First-principles data

crystal & symmetry & system & functional & cell volume per atom [Å3/atom] & observed \\
\hline
InRhAg2 & P4/mmm & - & DFT-r2SCAN & 16.9 & - \\
Cd3BeTe4 & I-42m & - & DFT-PBEsol & 30.7 & - \\
EuK4Ge2Se6 & C2 & - & r²SCAN+rVV10 & 29.9 & - \\
SrAs2P & C2/m & - & DFT-r2SCAN & 24.5 & - \\
BaCr(AsO4)2 & C2/m & - & r²SCAN+U & 14.1 & - \\
Rb2TlBiO4 & I-4 & - & DFT-r2SCAN & 21.6 & - \\
Ba2Ca3Al3Ge4 & P-62m & - & DFT-r2SCAN & 27.6 & - \\
ZnB4S7 & C2 & - & DFT-r2SCAN & 14.9 & - \\
V2Sr3O8 & R-3m & (0001)-plane biaxial strain: -2.4% & PET-OMAD-S+D3(BJ) (machine-learned potential) & 13.0 & unstrained V2Sr3O8 (R-3m): volume 14.10 Å³/atom (diffraction) \\
Sn3S2Se2Te2 & P3m1 & - & vdW-DF & 31.1 & - \\
C10H8O5 & P-1 & - & r²SCAN+rVV10 & 9.7 & volume 10.29 Å³/atom (150 K, diffraction) \\
(NO)(PF6) & P1 & - & r²SCAN+rVV10 & 11.3 & - \\
BiAs & R3m & - & r²SCAN+D4 & 28.0 & - \\
Zn4Rh & I4/m & - & DFT-r2SCAN & 13.6 & - \\
natroxalate (Na2C2O4) & - & - & DFT-r2SCAN & 11.6 & volume 11.92 Å³/atom (295 K, diffraction) \\
GaMn12Sc2Ge11 & P-6m2 & - & DFT-r2SCAN & 14.2 & - \\
BiCu3Se4 & I-42m & - & DFT-PBEsol & 22.8 & - \\
Cu2PdLa8 & C2/m & - & DFT-r2SCAN & 30.0 & - \\
CoLi2NaH6 & P-3m1 & - & DFT-r2SCAN & 10.4 & - \\
Ir3Hf2Mg & P4/mmm & - & DFT-r2SCAN & 16.7 & - \\
GdO2 & Fm-3m & - & PBEsol+U & 13.5 & - \\
Fe4HfSc & F-43m & - & DFT-r2SCAN & 14.5 & - \\
CsCeAuSe3 & Cmcm & - & r²SCAN+rVV10 & 29.9 & - \\
PuI2Cl6 & C2/c & - & r²SCAN+rVV10 & 34.0 & - \\